Computed values

Eu2TeF2 [I4/mmm] / DFT-r2SCAN / maximum on-site magnetic moment 6.75 μ_B / volume magnetization μ0M 1.47 T / E(lowest non-FM order) − E(FM) 0.0 meV per magnetic atom
Tc3Nb3Rb2Te6 [Pm] / DFT-r2SCAN / formation energy -0.68 eV per atom
Ga2PdSe4 [I4/m] / r2SCAN+rVV10 / total (electronic + ionic) dielectric constant 11.1
AlPdYb [Cmcm] / DFT-r2SCAN / mass per unit volume 8.58 g/cm^3 / formation energy ΔEcp relative to the most competing phases 43 meV/atom / cohesive energy per atom 4.05 eV per atom / density of states at the Fermi level 0.86 per eV per atom
AlTi2N MAX phase, +1% biaxial (0001) strain at constant perpendicular cell length / CHGNet 0.3.0 (machine-learned potential) / strain energy 2.134 meV/atom / average in-plane stress (tensile positive) 2.551 GPa
Bi2SrO2F4 [I4/mmm] / DFT-PBEsol / magnetic moment per atom 0.00 Bohr magnetons per atom
FeRb2F5 [P4/mmm] / r2SCAN+U / mass per unit volume 3.49 g/cm^3 / formation energy ΔEcp relative to the most competing phases 17 meV/atom
Zr2N2O [Cm] / DFT-PBEsol / mass per unit volume 6.300 g/cm^3 / mean nearest-neighbour distance 2.123 Å / a 13.42 Å / b-axis lattice constant 3.300 Å / cell parameter along the c axis 8.205 Å / β angle of the conventional unit cell 99.77 deg
RhTiAs [F-43m] / DFT-r2SCAN / mass per unit volume 7.47 g/cm^3 / cohesive energy per atom 5.34 eV per atom
ZB GaAs, uniaxially strained by -2.4% along [110] / DFT (LDA) / strain energy 5.073 meV/atom / σ (uniaxial, tension positive) -3.037 GPa
MnTi3N3 [P4/mmm], double counting: following, kelvin: 600 / PBEsol+DMFT at 600 K / DMFT magnetic-ion character of the band-edge states (lesser of the two edge values, 0 if there is no gap or a broad band defines it) 0.0 %
Ba2SrF6 [Fm-3m] / r2SCAN+U / volume 17.5 Å^3/atom
CuO [I4/mmm] / DFT-HSE06 / formation energy -0.63 eV per atom; vs observed: CuO (C2/c): formation enthalpy -37.2 kcal/mol, or -0.807 eV/atom (298 K)
Bi2Au2Ba [P2_1/m] / DFT-PBE / signed spin polarisation of the current (majority +, minority −) 0.0 % / intermediate plasma frequency ωp normalized to the smallest ωp 2.5
TlF-I [P4/nmm] / rev-vdW-DF2 / volume 21.9 Å^3/atom; vs observed: volume 21.91 Å³/atom (diffraction)
TiMg2O4 [Imma] / DFT-r2SCAN / mass per unit volume 3.56 g/cm^3 / formation energy ΔEcp relative to the most competing phases 23 meV/atom / cohesive energy per atom 5.92 eV per atom; vs observed: TiMg2O4 (spinel, Fd-3m): density 3.53 g/cm³ (X-ray density)